Simulation summary

r2SCAN+rVV10 gives C11H17N5O in P-1, triclinic a calculated smallest valence-to-conduction band separation at the same k-point of 4.92 eV. hybrid DFT (HSE06) gives PbGeTeS in R3m, rhombohedral a calculated smallest valence-to-conduction band separation at the same k-point of 1.09 eV. DFT (r2SCAN) predicts that LaMgON in Pca21, orthorhombic has a calculated smallest valence-to-conduction band separation at the same k-point of 1.86 eV. hybrid DFT (HSE06) predicts that 2H delafossite AgCoO2 has a calculated smallest valence-to-conduction band separation at the same k-point of 3.49 eV. hybrid DFT (HSE06) gives Cu2ZnSiSe3S in Cm, monoclinic a calculated smallest valence-to-conduction band separation at the same k-point of 1.78 eV, a crystal density of 4.92 g/cm³ and an energy above the lowest-energy combination of other phases of 10 meV/atom. hybrid DFT (HSE06) predicts that Na2InUBr8 in P2/m, monoclinic has a calculated smallest valence-to-conduction band separation at the same k-point of 1.15 eV. r2SCAN+rVV10 predicts that HoMgPS in Pnma (no spin) (remark: 4f levels left out) has a calculated smallest valence-to-conduction band separation at the same k-point of 1.45 eV. hybrid DFT (HSE06) gives Rb3AuSn4 in Pmmn, orthorhombic a calculated smallest valence-to-conduction band separation at the same k-point of 1.12 eV. hybrid DFT (HSE06) gives K2PbPaS4 in P2/m, monoclinic a calculated smallest valence-to-conduction band separation at the same k-point of 2.14 eV. hybrid DFT (HSE06) gives Na2CePmS4 in P2/m, monoclinic (remark: 4f levels left out) a calculated smallest valence-to-conduction band separation at the same k-point of 2.79 eV. In experiments on InO(OH) (Pmn21), the optical gap is 3.7 eV (at an unstated temperature, by diffuse reflectance, on a powder). DFT (r2SCAN) gives InO(OH) in Pmn21 a calculated smallest valence-to-conduction band separation at the same k-point of 2.55 eV. hybrid DFT (HSE06) gives KLiCuBr4 in P-1, triclinic a calculated smallest valence-to-conduction band separation at the same k-point of 2.09 eV. r2SCAN+rVV10 predicts that C16H16N6 in P21/c, monoclinic has a calculated smallest valence-to-conduction band separation at the same k-point of 1.25 eV. hybrid DFT (HSE06) predicts that C16H20Br6N6O2Re in P-1 has a calculated smallest valence-to-conduction band separation at the same k-point of 3.13 eV. hybrid DFT (HSE06) predicts that C14H8Mn2MoN12 in P-1 has a calculated smallest valence-to-conduction band separation at the same k-point of 3.42 eV. hybrid DFT (HSE06) gives PaS2Cl in Cmcm a calculated smallest valence-to-conduction band separation at the same k-point of 1.36 eV, a calculated band gap in the presence of spin-orbit coupling of 1.05 eV and a calculated Eg^dir (with SOC) of 1.23 eV. r2SCAN+U predicts that MnSnF6 in R-3, rhombohedral has a calculated smallest valence-to-conduction band separation at the same k-point of 3.01 eV and a calculated band gap in the presence of spin-orbit coupling of 3.01 eV. hybrid DFT (HSE06) gives Sc2GeTe4 in R-3m, rhombohedral a calculated smallest valence-to-conduction band separation at the same k-point of 1.53 eV. hybrid DFT (HSE06) gives KMnAsCl6 in P312, trigonal a calculated smallest valence-to-conduction band separation at the same k-point of 4.40 eV. hybrid DFT (HSE06) predicts that Sr2IrO5 in P21/c, monoclinic has a calculated smallest valence-to-conduction band separation at the same k-point of 2.05 eV. hybrid DFT (HSE06) gives K3AgH4 in Imm2 a calculated smallest valence-to-conduction band separation at the same k-point of 3.07 eV and a calculated band gap in the presence of spin-orbit coupling of 3.03 eV. hybrid DFT (HSE06) predicts that KVMoF6 in P312, trigonal has a calculated smallest valence-to-conduction band separation at the same k-point of 3.53 eV. hybrid DFT (HSE06) gives Pb3Te2Cl2 in C2/m, monoclinic a calculated smallest valence-to-conduction band separation at the same k-point of 1.56 eV, a calculated band gap in the presence of spin-orbit coupling of 0.84 eV and a calculated Eg^dir (with SOC) of 0.84 eV. r2SCAN+rVV10 predicts that C12H15ClN4O8 in P-1, triclinic has a calculated smallest valence-to-conduction band separation at the same k-point of 2.32 eV. hybrid DFT (HSE06) gives RbNiScF6 in Imma a calculated smallest valence-to-conduction band separation at the same k-point of 6.11 eV. hybrid DFT (HSE06) predicts that Ba3Te2O9 in R-3c, rhombohedral has a calculated smallest valence-to-conduction band separation at the same k-point of 4.68 eV, a calculated band gap in the presence of spin-orbit coupling of 4.69 eV, a crystal density of 6.25 g/cm³ and an energy above the lowest-energy combination of other phases of 16 meV/atom. r2SCAN+rVV10 predicts that ZnSb2 in P21/c, monoclinic has a calculated smallest valence-to-conduction band separation at the same k-point of 0.56 eV and a calculated band gap in the presence of spin-orbit coupling of 0.48 eV. hybrid DFT (HSE06) predicts that Tl2Np2HfS6 in C2/m, monoclinic has a calculated smallest valence-to-conduction band separation at the same k-point of 1.99 eV. hybrid DFT (HSE06) gives Li(O2)4 in P2/m, monoclinic a calculated smallest valence-to-conduction band separation at the same k-point of 0.27 eV. In experiments on RbCl (Fm-3m), the band gap is 8.2 eV (rocksalt, 80 K, direct, Γ15(3/2)-Γ1 interband threshold, optical absorption). vdW-DF2 gives B1 RbCl a calculated smallest valence-to-conduction band separation at the same k-point of 4.47 eV. hybrid DFT (HSE06) gives TlCm3O6 in Cmc21 a calculated smallest valence-to-conduction band separation at the same k-point of 1.96 eV. hybrid DFT (HSE06) predicts that Sr2FePuO6 in P21/c, monoclinic has a calculated smallest valence-to-conduction band separation at the same k-point of 2.71 eV.